DFT results

Task: estimate the DFT (r2SCAN) result for AlTaO4 (space group I41/a).
Answer: electron mass (in the ab plane) 4.8 m_e and electron mass (along c) 1.3 m_e

Task: estimate the DFT (r2SCAN) result for rhombohedral Zn$_5$HgSSe$_5$ (space group R3).
Answer: hole mass (harmonic mean over directions) 0.306 m_e

Q: What does DFT (r2SCAN) give for MnAlSn (space group I4mm)?
A: The lowest optical phonon at the zone centre (negative if imaginary) is 176.8 cm⁻¹.

Q: What does DFT (r2SCAN) give for BaNiIn2 (space group Cmcm)?
A: The unscreened plasma energy of free electrons is 3.60 eV, the least unscreened plasma energy over polarisations is 3.03 eV, the lowest plasmon is 10.33 eV, the plasmonic quality −ε1/ε2 at 633 nm is 0.11, the sunlight absorbed by an opaque piece is 44 % and the daylight through a 10 nm film is 36 %.

Task: estimate the DFT (r2SCAN) result for tetragonal Ir$_8$Pd (space group I4/mmm).
Answer: states at the Fermi level per eV per atom of its element (Pd 4d) 0.51 and states at the Fermi level per eV per atom of its element (Ir 5d) 1.03

Q: What does DFT (r2SCAN) give for ScCo2CP (space group Cmcm)?
A: The unscreened plasma energy of free electrons is 2.87 eV, the least unscreened plasma energy over polarisations is 2.75 eV, the lowest plasmon is 19.95 eV, the sunlight absorbed by an opaque piece is 47 %, the daylight through a 10 nm film is 24 % and the width of hyperbolic range is 0.00 eV.

Task: estimate the hybrid DFT (HSE06) result for orthorhombic Bi$_2$Se$_2$Te (space group Immm).
Answer: theoretical band gap 0.9 eV
Experiment gives Bi2Se2Te (alloy, R-3m) a band gap of 0.25 eV (ARPES at 10-80 K).

Task: estimate the hybrid DFT (HSE06) result for the H interstitial (H$_{\mathrm{i}}$) in orthorhombic Ra$_2$B$_5$O$_9$I (space group Pnn2).
Answer: transition level above valence band (+1/-1) 3.20 eV and transition level below conduction band (+1/-1) 2.15 eV

Q: What does DFT (r2SCAN) give for a random alloy of Ta$_{1.875}$Ru$_{1.125}$N$_5$ (space group Cmcm) (remark: One of its two starts of the spins gave no result, and may have been far lower, so its energies are only upper limits)?
A: The volume is 12 Å³/atom.

Q: What does r²SCAN+rVV10 give for orthorhombic Cs$_6$TeBr$_4$ (space group Cmcm)?
A: The mean Bader basin volume (Cs) is 42.2 Å³, the mean Bader basin volume (Te) is 69.3 Å³ and the mean Bader basin volume (Br) is 48.5 Å³.

Task: estimate the DFT-LDA result for cubic NaSrSb (space group F$\bar{4}$3m).
Answer: electron effective mass 0.17 m_e

Task: estimate the r²SCAN+rVV10 result for orthorhombic CsTmZnSe$_3$ (space group Cmcm) (evaluated at temperature T = 300 K).
Answer: median speed (heat carriers along the worst direction) 1.1 km/s and median lifetime (heat carriers along the worst direction) 16 ps